Ba3H8La in Pm-3m | DFT-r2SCAN | density 4.04 g cm⁻³ | energy above the convex hull of competing phases 52 meV atom⁻¹ | atomisation energy per atom 3.00 eV atom⁻¹ | DOS at the Fermi level 0.24 per eV per atom
Ag3RhZn4 in P4/mmm | DFT-r2SCAN | λ at the reflectance dip 470 nm | reflectivity at the dip wavelength 50 %
CoNa3O8Tl3 in R-3m | DFT-r2SCAN | magnitude of the Co spin magnetic moment with spin-orbit coupling 0.91 μ_B | net spin moment μS from a spin-orbit calculation 1.00 μB per formula unit
Al2Ca6Zn in Immm | DFT-r2SCAN | product of resistivity and electron mean free path along the least favourable axis 56.6 ×10⁻¹⁶ Ω m² | degree of transport spin polarisation 1 %
LiS2Sb in C2/c | r2SCAN+SOC | r²SCAN bandgap including SOC 0.59 eV
germanium-antimony-selenium glass (38 at.% Ge, 24 at.% Sb and 38 at.% Se) | r2SCAN with HSE06's shift (remark: a learned potential made the glass; this method failed a lab check: Tauc gap, between like materials) | calculated optical band gap Eg from the Tauc plot 0.615 eV
Fe2Pd3Pt in Cmmm | DFT-r2SCAN | magnitude of the Fe spin magnetic moment with spin-orbit coupling 3.41 μ_B | magnitude of the Pd spin magnetic moment with spin-orbit coupling 0.35 μ_B | magnitude of the Pt spin magnetic moment with spin-orbit coupling 0.36 μ_B | net spin moment μS from a spin-orbit calculation 7.95 μB per formula unit
AcCuO6Pu in C2 | DFT-r2SCAN | separation of the two highest valence bands in the VBM spin channel 0.02 eV
VCoNiRh in Pmmm | DFT-r2SCAN | number of electrons in occupied 4d states per Rh atom 8.3 | centre of gravity of the occupied Rh 4d states with respect to the Fermi energy -3.65 eV
CuGa4Y2Zn3 in P-4m2 | DFT-r2SCAN | second-order elastic constant C11 148 GPa | second-order elastic constant C12 41.0 GPa | second-order elastic constant C13 74.9 GPa | second-order elastic constant C33 134 GPa | second-order elastic constant C44 49.9 GPa | second-order elastic constant C66 48.0 GPa
TlCoCl3 in P63/mmc, -2.4% biaxial strain in the (10-10) plane | DFT-r2SCAN (remark: doubtful: the cells may be in different spin or electronic states, so their differences needn't come from the stated change) | frequency of the lowest Γ-point optical mode (negative values denote imaginary frequencies) -289.8 1/cm
chalconatronite (Na2Cu(CO3)2·3H2O) | r2SCAN+U+rVV10 | magnetic moment at the Cu site 0.69 μ_B
(001)-oriented PtRh2 surface in I4/mmm, 11.5 Å slab | DFT-r2SCAN | specific surface energy 2.85 J/m2
Ba2InLaO5 in Cmc21 | DFT-r2SCAN | lanthanum electric field gradient (Vzz) 19.1 ×10²¹ V/m² | asymmetry parameter η of the La EFG tensor 0.49 | absolute value of eQV_zz/h at the lanthanum nucleus 94.9 MHz | highest zero-field quadrupole resonance frequency of the La nuclei 19.8 MHz | indium electric field gradient (Vzz) 4.10 ×10²¹ V/m² | asymmetry parameter η of the In EFG tensor 0.61
TaNbC2 in I41/amd, (001) surface, 8.9 Å film | DFT-r2SCAN | mean NN distance 2.135 Å | slab thickness between the outermost nuclei 6.842 Å | shortest nearest-neighbor distance 2.022 Å
AuCl6Na in C2/m | r2SCAN+rVV10 | sodium electric field gradient (Vzz) 1.24 ×10²¹ V/m² | asymmetry parameter η of the Na EFG tensor 0.89 | absolute value of eQV_zz/h at the sodium nucleus 3.11 MHz | highest zero-field quadrupole resonance frequency of the Na nuclei 1.75 MHz
C30H24N10O2 in P-1 | r2SCAN+rVV10 | average electron effective mass 5.00 m_e
(20-21)-oriented ordered ScSe0.5S0.5 surface in P-6m2 | DFT-r2SCAN | specific surface energy 0.98 J/m2
(010)-oriented SSe5Sn5 surface in C2/m, 8.7 Å slab | WC | D(E) averaged from about 0.2 eV below to about 0.2 eV above EF 0.395 states/eV per atom
AlLaO3 in P-1 | r2SCAN+SOC | magnitude of the valence-band spin splitting 0.00 meV | coefficient α of the SOC-induced valence-band spin splitting 0.00 eV Å | spin-splitting energy ΔE (CB) 0.00 meV | linear spin-splitting coefficient of the conduction band 0.00 eV Å
In31MoS8Se40 in P1 | r2SCAN+rVV10 | density 5.86 g cm⁻³ | energy above the convex hull of competing phases 81 meV atom⁻¹ | atomisation energy per atom 3.38 eV atom⁻¹ | DOS at the Fermi level 0.00 per eV per atom
Ti5Pt6Zn in Immm | DFT-r2SCAN | G-modulus 87.0 GPa | E-modulus 229 GPa | Poisson's coefficient ν 0.32 | density 13.5 g cm⁻³ | incompressibility K 207 GPa | universal anisotropy index A^U 0.63
CuAu-type CuInS2, +0.5% [110] uniaxial strain | MS2 | V/N 21.3 Å^3/atom; vs observed: unstrained CuInS2 (I-42d): volume = 21.20 Å³/atom (diffraction)
(101)-oriented Cu2GaTe4Zn surface in I-42m, a half layer of Zn termination above Te | r2SCAN+rVV10 | WF 5.02 eV
Ir2Sr4Zn3 in C2/m | DFT-r2SCAN | second-order elastic constant C46 -5.2 GPa
Al3N4Y in Cm, temperature: 300 K | DFT-r2SCAN | κL 28 W/(m K) | lattice thermal conductivity κ_pure of isotopically pure material 28 W/(m K) | κL at 100 nm grain size 16 W/(m K) | thermal diffusivity due to phonons 12 mm²/s | volumetric heat capacity at constant volume 2.30 MJ/(m³ K) | heat-capacity-weighted anharmonic linewidth-to-frequency ratio in percent 0.61
LaMg2Ni3 in P6/mmm | DFT-r2SCAN | unscreened Drude plasma energy 4.22 eV | minimum unscreened plasma energy over polarizations 3.51 eV | lowest-energy plasmon 9.21 eV | solar absorptance αs (opaque) 45 % | visible transmittance T_vis at a film thickness of 10 nm 28 % | hyperbolic window width 0.00 eV
Ta2NbRh3 in P4/mmm | DFT-r2SCAN | second-order elastic constant C11 397 GPa | second-order elastic constant C12 149 GPa | second-order elastic constant C13 186 GPa | second-order elastic constant C33 410 GPa | second-order elastic constant C44 112 GPa | second-order elastic constant C66 31.5 GPa
Co4GeMn3 in P4/mmm | DFT-r2SCAN | max. atomic moment 3.14 μ_B | magnetization 1.65 T | magnitude of the spin polarization at the Fermi level 92 % | lowest energy among non-FM spin configurations, referenced to FM 42 meV per magnetic atom
N2O6Sr in Fdd2 | DFT-r2SCAN | Raman shift Δν̃ of the most intense peak 1111 1/cm | strongest Raman peak area as % of total spectral area 23 | absolute Raman scattering efficiency of the strongest line 93 ×10⁻⁹ per cm per sr | combined scattering efficiency of all Raman-active modes 410 ×10⁻⁹ per cm per sr | average ion-clamped dielectric constant 2.46; vs observed: N2O6Sr (Pa-3): electronic permittivity = 2.46
2H-CuO2Y in P63/mmc, Zr_Y defect | r2SCAN with HSE06 band edges | zero-phonon line (ZPL) for hole capture at q = -1 2.60 eV | relaxation energy for hole capture in charge state -1 0.73 eV | mean phonon energy of the q → q + 1 hole-capture transition with q = -1 55 meV | lower bound on the HR factor for hole capture at charge -1 13.4 | classical hole capture barrier (q = -1) 1.20 eV | emission maximum assuming radiative hole capture by a center of charge -1 1.87 eV
largely disordered AlSr on amorphous Al2O3 | DFT-r2SCAN (remark: a learned potential made the glass) | Φm of the separated electrode 2.698 eV | unrelaxed work of adhesion 2.517 J/m2